Calculated properties

crystal	symmetry	case	method	remark	result	expt.
aluminum gallium selenide AlGaSe₅	No. 82	-	SCAN+rVV10	doubtful	hole effective mass (harmonic mean over directions) 0.620 m₀	-
TiS5	Cmcm	-	r²SCAN+rVV10	-	titanium 3d occupation number per atom 2.8; Ti 3d-band center vs. EF (occupied states) -3.31 eV; sulfur 3p occupation number per atom 4.2; S 3p-band center vs. EF (occupied states) -4.08 eV	-
barium zinc iodide Ba₂Zn₂I	No. 166	-	r²SCAN+rVV10	-	energy above the convex hull 0.0 meV per atom; cohesive energy per atom 2.69 eV per atom; calculated density 5.14 g/cm³; energy of formation including the spin-orbit interaction -0.828 eV per atom	-
aluminum niobium oxide Al₃NbO₆	No. 194	-	r²SCAN	-	atomic volume 9.9 Å³/atom	-
Zr2NiAsP	P63/mmc	-	r²SCAN	-	shear modulus 86.3 GPa; Young modulus 219 GPa; negative ratio of transverse to axial strain 0.27; calculated density 6.89 g/cm³; bulk modulus (K) 157 GPa; universal elastic anisotropy index 0.28	-
CuCNS	P63mc	-	HSE	-	calculated energy band gap 3.23 eV	band gap 3.6 eV
Ni2AlGe3	C2221	-	phonons alone in r²SCAN, at 300 K	-	electron λ_mfp(300 K) 17.0 nm; phonon contribution to the electrical resistivity at 300 K 13.28 μΩ-cm	-
intermetallic ScWRu₂	No. 123	-	r²SCAN	-	calculated energy band gap 0.00 eV	-
intermetallic Cd₃Pt₄Cu	No. 139	-	HSE	without LO-TO splitting	maximum zone-center phonon frequency (no LO-TO splitting) 188 1/cm	-
scandium silver telluride ScAgTe₂	No. 10	-	PET-MAD-S 1.6+D3(BJ) (machine-learned potential)	-	atomic volume 28.4 Å³/atom	-
intermetallic Y₄Ga₃Al	No. 25	-	r²SCAN	-	aluminum 3p occupation number per atom 2.4; Al 3p-band center vs. EF (occupied states) -1.77 eV	-
lanthanum bismuth selenide La₃BiSe₂	No. 164	pressurized to 0.5 GPa	GGA-PBEsol	-	DOS within ~0.2 eV of EF 0.479 states/eV per atom	-
alpha-cristobalite GeO2	P41212	-	r²SCAN	-	non-SOC r2SCAN band gap 4.20 eV	GeO2 (amorphous): optical gap 5.63 eV
intermetallic CsTl	No. 70	-	r²SCAN shifted to the HSE06 gap	-	calculated absorption edge offset above Eg 0.12 eV; direct absorption edge (α = 10 μm⁻¹) 0.85 eV; 589 nm absorption coefficient due to k-conserving transitions 53 per μm; limiting efficiency of a 0.5-micrometre-thick solar cell based on the direct absorption spectrum 15.1 %	-
Zn₂BaSi₂O₇	No. 63	Al substituting for Zn	HSE	further charges may be stable	(+/0) thermodynamic transition level above the valence band edge 5.20 eV; (+/0) thermodynamic transition level below the conduction band edge 0.07 eV	-
intermetallic Sr₃Zn₂Al₇	No. 166	-	r²SCAN	-	enthalpy of formation -0.28 eV per atom	-
Sc4Ni2PtZn	R-3m	-	r²SCAN	-	shear modulus 43.8 GPa; Young modulus 116 GPa; negative ratio of transverse to axial strain 0.33; calculated density 6.88 g/cm³; bulk modulus (K) 112 GPa; universal elastic anisotropy index 0.31	-
MnNa₂P₂O₇	No. 2	-	r²SCAN+U	-	elastic constant C24 7.7 GPa; elastic constant C25 -2.3 GPa; elastic constant C26 -12.7 GPa; elastic constant C34 -17.8 GPa; elastic constant C35 -3.9 GPa; elastic constant C36 1.0 GPa	-
HfCaSi₂O₇	No. 5	-	DFT-LDA	-	mean clamped-ion dielectric constant 3.316; long-wavelength index of refraction (isotropic average) 1.821	-
intermetallic TiV₅W₄	No. 123	-	r²SCAN	-	Ti local moment 0.23 Bohr magnetons	-
bismuth selenide Bi₂Se₃	No. 12	-	r²SCAN + spin-orbit coupling	The undoped crystal's own electrons and holes change the coefficient by 10 μV/K or more up to 10¹⁹ per cm³ at 600 K and up to 10²⁰ at 900 K, and the second set's often at heavier doping and lower temperature too. Those values, of which some even have their sign reversed, hang on the gap, and on giving electrons and holes the same relaxation time. r2SCAN usually makes a gap too narrow. HSE06 gives these bands a gap of 0.57 eV	thermoelectric power of the undoped crystal at 300 K with density-of-states scattering -637 μV/K; thermoelectric power of the undoped crystal at 600 K with density-of-states scattering -342 μV/K; thermoelectric power of the undoped crystal at 900 K with density-of-states scattering -235 μV/K	-
intermetallic CrRh₄	No. 139	-	LAK	-	atomic volume 14.0 Å³/atom	-
Cs3PtP2	C2/c	-	HSE	-	calculated Eg (with SOC) 0.00 eV	-
(011̄8)-oriented intermetallic NbW₄ surface	No. 166	-	r²SCAN	-	E_vac − EF 4.36 eV	-
intermetallic CaYRh₂In₄	No. 38	-	r²SCAN	-	imaginary part of the interband dielectric function at 3 eV 14; imaginary part of the interband dielectric function at 5 eV 7.0	-
intermetallic Hf₃Ni₂Cu₄	No. 189	-	r²SCAN	-	hafnium 5d occupation number per atom 3.2; Hf 5d-band center vs. EF (occupied states) -2.60 eV; nickel 3d occupation number per atom 8.8; Ni 3d-band center vs. EF (occupied states) -2.45 eV; copper 3d occupation number per atom 9.7; Cu 3d-band center vs. EF (occupied states) -3.35 eV	-
thallium tantalum chloride TlTaCl₆	No. 15	-	r²SCAN+rVV10	-	electric field gradient Vzz at Tl -0.84 ×10²¹ V/m²; Tl quadrupolar asymmetry parameter ηQ 0.57; electric field gradient Vzz at Ta 0.83 ×10²¹ V/m²; Ta quadrupolar asymmetry parameter ηQ 0.60; Ta quadrupolar coupling constant CQ (absolute value) 63.4 MHz; max. NQR freq. (Ta) 13.1 MHz	-
LiBaScCl6	P-31c	-	r²SCAN+rVV10	-	energy above the convex hull 33 meV per atom; cohesive energy per atom 4.34 eV per atom; calculated density 2.74 g/cm³	-
intermetallic LaAu₅	No. 216	-	r²SCAN	-	electronic DOS at the Fermi energy 0.51 per eV per atom	-
potassium zinc tin fluoride K₄Zn₃SnF₁₂	No. 229	-	r²SCAN	-	average electron effective mass 1.20 m₀	-
(110)-oriented intermetallic Zr₂Ni₂In surface	No. 127	2 In termination above Zr	r²SCAN	-	E_vac − EF 4.49 eV	-
Ag4Al3	Immm	(100) surface, 7.6 Å film	WC	-	DOS within ~0.2 eV of EF 0.309 states/eV per atom	-